formula & symmetry & system & functional & remark & result & expt. \\
\hline
Ca2MgPd2 & Immm & +1.6% biaxial strain in the (001) plane & r²SCAN & - & lattice constant a 4.379 Å; lattice constant b 5.999 Å; lattice constant c 8.768 Å; density 4.575 g/cm³; mean distance to the nearest neighbour 2.854 Å; shortest distance from Ca to its first shell of neighbours 3.076 Å & - \\
rhombohedral BiInSb$_{2}$Te$_{6}$ & R3m & - & r²SCAN+D3(BJ) & - & lattice constant a 4.306 Å; lattice constant c 61.51 Å; density 6.722 g/cm³; mean distance to the nearest neighbour 3.015 Å & - \\
orthorhombic In$_{5}$GaAs$_{3}$Sb$_{3}$ & Pmm2 & +0.75% (100) biaxial strain & r²SCAN & - & lattice constant a 4.402 Å; lattice constant b 4.471 Å; lattice constant c 18.95 Å; density 5.495 g/cm³; mean distance to the nearest neighbour 2.692 Å; shortest distance from As to its first shell of neighbours 2.567 Å & - \\
low-temperature GeS$_{2}$ & Fdd2 & - & optB88-vdW & - & lattice constant a 11.892 Å; lattice constant b 22.728 Å; lattice constant c 6.859 Å & a = 11.66, b = 22.34, c = 6.86 Å (diffraction, on the paper's own axes) \\
Pd3TeSSe4 & P3m1 & +1.5% biaxial strain in the (0001) plane & r²SCAN+D3(BJ) & - & lattice constant a 3.831 Å; lattice constant c 14.30 Å; density 7.265 g/cm³; mean distance to the nearest neighbour 2.539 Å; shortest distance from Pd to its first shell of neighbours 2.491 Å; longest distance from Pd to its first shell of neighbours 2.628 Å & - \\
tetragonal La$_{2}$Cu$_{2}$Ga & P4/mbm & - & r²SCAN & - & lattice constant a 7.605 Å; lattice constant c 3.964 Å & - \\
monoclinic Sb$_{2}$AsS$_{2}$ & C2/m & +3% (100) biaxial strain & HSE06+D3 & - & lattice constant a 10.82 Å; lattice constant b 4.050 Å; lattice constant c 12.84 Å; density 5.061 g/cm³; mean distance to the nearest neighbour 2.445 Å; shortest distance from As to its first shell of neighbours 2.426 Å & unstrained Sb2AsS2 (pääkkönenite, C2/m): density = 5.21 g/cm³ (X-ray density) \\
CsSrF3 & Pm-3m & - & r²SCAN & - & lattice constant a 4.764 Å & a = 4.75 Å \\
AgTi4 & I4/mmm & - & r²SCAN & - & lattice constant a 2.911 Å; lattice constant c 20.29 Å; density 5.784 g/cm³; mean distance to the nearest neighbour 2.851 Å; shortest distance from Ti to its first shell of neighbours 2.836 Å; longest distance from Ti to its first shell of neighbours 2.950 Å & - \\
rhombohedral Ti$_{2}$HfVN$_{4}$ & R3m & - & r²SCAN & - & lattice constant a 3.045 Å; lattice constant c 29.41 Å; density 8.040 g/cm³; mean distance to the nearest neighbour 2.132 Å; shortest distance from V to its first shell of neighbours 2.105 Å; longest distance from V to its first shell of neighbours 2.120 Å & - \\
orthorhombic Ca$_{3}$SnF$_{2}$ & Cmcm & +0.8% (001) biaxial strain & r²SCAN & - & lattice constant a 9.048 Å; lattice constant b 11.71 Å; lattice constant c 5.238 Å; density 3.316 g/cm³; mean distance to the nearest neighbour 2.463 Å; shortest distance from F to its first shell of neighbours 2.284 Å & - \\
Sr & Fm-3m & - & BEEF-vdW & - & lattice constant a 6.059 Å & a = 6.085 Å (α, fcc, 298 K) \\
alpha-NiS & P63/mmc & - & r²SCAN+rVV10 & - & lattice constant a 3.453 Å; lattice constant c 5.370 Å & a = 3.439, c = 5.348 Å (NiAs type, form stable above 485 C) \\
tetragonal Mg$_{3}$RhCu$_{2}$ & P4/mmm & - & r²SCAN & - & lattice constant a 3.140 Å; lattice constant c 9.152 Å; density 5.573 g/cm³; mean distance to the nearest neighbour 2.684 Å; shortest distance between two atoms 2.664 Å & - \\
HfPdNiAl & P-3m1 & - & r²SCAN & - & lattice constant a 4.152 Å; lattice constant c 8.330 Å; density 9.897 g/cm³; mean distance to the nearest neighbour 2.527 Å; shortest distance between two atoms 2.485 Å & - \\
Ga2AlP2As & Cm & +0.8% uniaxial strain along [100] & r²SCAN & - & lattice constant a 20.48 Å; lattice constant b 3.904 Å; lattice constant c 6.776 Å; density 3.953 g/cm³; mean distance to the nearest neighbour 2.382 Å; shortest distance from Al to its first shell of neighbours 2.363 Å & - \\
CCl3F3Si & C2/m & +0.8% uniaxial strain along [100] & HSE06+D3 & - & lattice constant a 11.96 Å; lattice constant b 9.356 Å; lattice constant c 6.319 Å; density 1.913 g/cm³; mean distance to the nearest neighbour 1.669 Å; shortest distance from Cl to its first shell of neighbours 2.008 Å & CCl3F3Si (C2/m): a = 11.644, b = 9.383, c = 6.227 Å (single crystal, single-crystal X-ray diffraction, on the paper's own axes) \\
orthorhombic BaCaZnBi$_{2}$ & Cmc2$_{1}$ & - & r²SCAN & - & lattice constant a 4.771 Å; lattice constant b 18.60 Å; lattice constant c 7.519 Å; density 6.577 g/cm³; mean distance to the nearest neighbour 3.064 Å & - \\
triclinic K$_{2}$Mo$_{2}$O$_{7}$ & P-1 & - & revPBE & it relaxed far from the starting structure & lattice constant a 7.493 Å; lattice constant b 7.653 Å; lattice constant c 7.918 Å; cell angle α 76.03 degrees; cell angle β 72.04 degrees; cell angle γ 87.28 degrees & - \\
Ga3Al2N2Sb3 & Cm & - & r²SCAN & - & lattice constant a 12.43 Å; lattice constant b 3.886 Å; lattice constant c 9.620 Å; density 5.336 g/cm³; mean distance to the nearest neighbour 2.232 Å; β of the conventional cell 118.4 ° & - \\
chalcopyrite AgInSe$_{2}$ & I-42d & tungsten dopant on an indium site, 1 in every 8 substituted & r²SCAN & - & lattice constant a 6.128 Å; lattice constant c 11.88 Å; mean distance from the doped site to its 4 nearest neighbours 2.425 Å; change in volume per atom -0.733 % & - \\
trigonal Hf$_{2}$NiCu$_{3}$AlGa & P3m1 & P = 5 GPa & r²SCAN & - & lattice constant a 4.098 Å; lattice constant c 15.64 Å; density 10.26 g/cm³; mean distance to the nearest neighbour 2.491 Å; shortest distance from Hf to its first shell of neighbours 2.570 Å; longest distance from Hf to its first shell of neighbours 3.137 Å & - \\
monoclinic Ag$_{2}$CdSnSSe$_{3}$ & Cm & tellurium dopant on a selenium site (site 2 of 2), 1 in every 12 substituted & r²SCAN & - & lattice constant a 8.368 Å; lattice constant b 8.509 Å; lattice constant c 7.432 Å; mean distance from the doped site to its 4 nearest neighbours 2.776 Å; change in volume per atom 1.202 % & - \\
monoclinic C$_{4}$Se$_{6}$ & P2$_{1}$/c & P = 1 GPa & rVV10 & - & lattice constant a 6.124 Å; lattice constant b 6.758 Å; lattice constant c 10.61 Å; density 4.101 g/cm³; mean distance to the nearest neighbour 1.762 Å; shortest distance from C to its first shell of neighbours 1.358 Å & - \\
LaNiO2 & P4/mmm & - & B3LYP & - & lattice constant a 4.018 Å; lattice constant c 3.378 Å & a = 3.958, c = 3.363 Å (infinite-layer tetragonal, 300 K, powder XRD) \\
cubic Yb & Fm-3m & - & PBEsol & - & lattice constant a 5.070 Å & a = 5.46 Å (fcc, 298 K) \\
antifluorite Li2S & Fm-3m & - & MS2 & - & lattice constant a 5.641 Å & a = 5.71 Å (fluorite, X-ray diffraction) \\
tetragonal ordered Cd$_{0.75}$Hg$_{0.25}$Te & P-4m2 & selenium dopant on a tellurium site (next to 2 Cd and 2 Hg), x_Se = 12.5% & r²SCAN & - & lattice constant a 4.609 Å; lattice constant c 13.00 Å; mean distance from the doped site to its 4 nearest neighbours 2.705 Å; change in volume per atom -2.316 % & - \\
rhombohedral CrB$_{2}$ & R-3m & +2.4% (10-10) biaxial strain & r²SCAN & - & lattice constant a 2.904 Å; lattice constant c 19.57 Å; density 5.050 g/cm³; mean distance to the nearest neighbour 1.866 Å; shortest distance from Cr to its first shell of neighbours 2.124 Å; longest distance from Cr to its first shell of neighbours 2.261 Å & unstrained CrB2 (P6/mmm): density = 5.15 g/cm³ \\
orthorhombic Ta$_{6}$MoW$_{4}$Ru & Imm2 & - & r²SCAN & - & lattice constant a 4.545 Å; lattice constant b 6.429 Å; lattice constant c 13.61 Å; density 16.85 g/cm³; mean distance to the nearest neighbour 2.775 Å & - \\
NaCl-type SmTe & - & 4f in valence & r²SCANh & - & lattice constant a 6.605 Å & a = 6.594 Å (cubic) \\
orthorhombic Ca$_{2}$ThTe$_{4}$ & Cmmm & - & r²SCAN & - & lattice constant a 9.001 Å; lattice constant b 12.80 Å; lattice constant c 4.532 Å; density 5.233 g/cm³; mean distance to the nearest neighbour 3.163 Å; mean distance from Te to its 4 nearest neighbours 3.179 Å & - \\